Band gap: theory against experiment

hexagonal close-packed Os. Calculations give 0.00 eV with WC, 0.00 eV with DFT (r2SCAN), 0.00 eV with LAK, 0.00 eV with DFT-PBE, 0.00 eV with PBE+rVV10L, 0.00 eV with DFT (LDA), 0.00 eV with SCAN and 0.00 eV with DFT-PBEsol. Experiment gives 0 eV (a metal, no gap).

Tl2GeS3 (P-1). Calculations give 2.69 eV with DD-r²SCANH with spin-orbit coupling, 2.37 eV with an optimally tuned hybrid with spin-orbit coupling, 2.18 eV with HSEsol, 2.39 eV with DD-RSH-CAM with spin-orbit coupling, 2.13 eV with HSE06, with r²SCAN's spin-orbit correction, 1.95 eV with DFT (r2SCAN), 1.74 eV with r²SCAN+rVV10 and 2.19 eV with hybrid DFT (HSE06). Measurements give 2.3 eV.

CeCo3B2 (P6/mmm). Calculations give 0.00 eV with DFT-PBE, 0.00 eV with DFT (LDA), 0.00 eV with LAK, 0.00 eV with DFT-PBEsol, 0.00 eV with GAM, 0.00 eV with DFT (r2SCAN), 0.00 eV with WC and 0.00 eV with PBEsol+SOC. Measurements give 0 eV (a metal, no gap).

Sr2MgWO6 (I4/m). Calculations give 3.05 eV with rSCAN, 3.45 eV with DFT (r2SCAN), 4.48 eV with hybrid DFT (HSE06), 2.99 eV with DFT (LDA), 3.02 eV with DFT-PBEsol, 5.07 eV with GW (G0W0@r²SCAN), 5.00 eV with PBE0 and 4.06 eV with mBJ. Experiment gives 3.6 eV (powder, diffuse reflectance).

YIr2Si2 (P4/nmm). Calculations give 0.00 eV with DFT-PBE, 0.00 eV with revTPSS, 0.00 eV with DFT-PBEsol, 0.00 eV with vdW-DF-C09, 0.00 eV with DFT (r2SCAN), 0.00 eV with DFT (LDA), 0.00 eV with r²SCAN+rVV10 and 0.00 eV with hybrid DFT (HSE06). In the lab it is 0 eV (a metal, no gap).

rock-salt YbS (Fm-3m). Calculations give 0.00 eV with DFT (LDA), 0.00 eV with DFT-PBE, 1.74 eV with PBE0, 0.00 eV with DFT (r2SCAN), 0.89 eV with hybrid DFT (HSE06), 0.00 eV with revPBE+D3, 0.00 eV with DFT-PBEsol and 0.00 eV with vdW-DF2. Measurements give 1.0 eV (approximate), 1.3 eV, 1.1 eV and 0.98 eV (optical gap, optical spectroscopy).

YVO3 (Pnma). Calculations give 3.29 eV with HSE12s, 0.23 eV with r²SCAN+rVV10, 1.41 eV with r²SCAN+U, 2.36 eV with hybrid DFT (HSE06), 0.00 eV with DFT-PBEsol, 0.26 eV with DFT (r2SCAN), 0.76 eV with PBEsol+DMFT and 0.00 eV with DFT-PBE. Measurements give 1.5 eV (orthorhombic perovskite, G-type spin and C-type orbital order, single crystal, 10 K, reflectivity with Kramers-Kronig analysis), 1.7 eV (perovskite, single crystal, RIXS at O K edge) and 1.6 eV (optical gap, at a low temperature, by spectroscopic ellipsometry, on a single crystal).

ScGe2 (Cmcm). Calculations give 0.00 eV with SCAN+rVV10, 0.00 eV with DFT (r2SCAN), 0.00 eV with hybrid DFT (HSE06), 0.00 eV with DFT (LDA), 0.00 eV with DFT-PBEsol, 0.00 eV with rSCAN, 0.00 eV with mBEEF and 0.00 eV with HSE12s. In the lab it is 0 eV (a metal, no gap).

PbI2 (P-3m1). Calculations give 1.91 eV with DFT (LDA), 2.43 eV with DFT-PBE, 3.17 eV with DD-RSH-CAM, 2.37 eV with an optimally tuned hybrid with spin-orbit coupling and 2.80 eV with HSE06+D3. In the lab it is 2.32 eV (298 K, direct), 2.3 eV (hexagonal, 300 K, direct) and 2.5 eV (earlier measurements by other methods).

RbSb (P212121). Calculations give 0.94 eV with HLE17, on the r²SCAN+rVV10 structure, 0.57 eV with DFT-PBEsol, 1.27 eV with r²SCANh, on the r²SCAN+rVV10 structure, 1.73 eV with PBE0, 1.10 eV with hybrid DFT (HSE06), 1.22 eV with HSE06+D3, 0.55 eV with DFT-PBE and 1.08 eV with HSE06 with spin-orbit coupling, on the r²SCAN+rVV10 structure. Measurements give 0.88 eV.

Mg2La (Fd-3m). Calculations give 0.00 eV with optB88-vdW, 0.00 eV with PBEsol+SOC, 0.00 eV with hybrid DFT (HSE06), 0.00 eV with SCAN, 0.00 eV with DFT-PBE, 0.00 eV with DFT (r2SCAN), 0.00 eV with DFT-PBEsol and 0.00 eV with DFT (LDA). Measurements give 0 eV (C15, a metal, no gap).

beta-Hg. Calculations give 0.00 eV with LDA+SOC, 0.00 eV with DFT (LDA), 0.00 eV with DFT-PBEsol, 0.00 eV with DFT-PBE, 0.00 eV with vdW-DF-cx, 0.00 eV with revPBE, 0.00 eV with TPSS and 0.00 eV with rev-vdW-DF2. Measurements give 0 eV (β, a metal, no gap).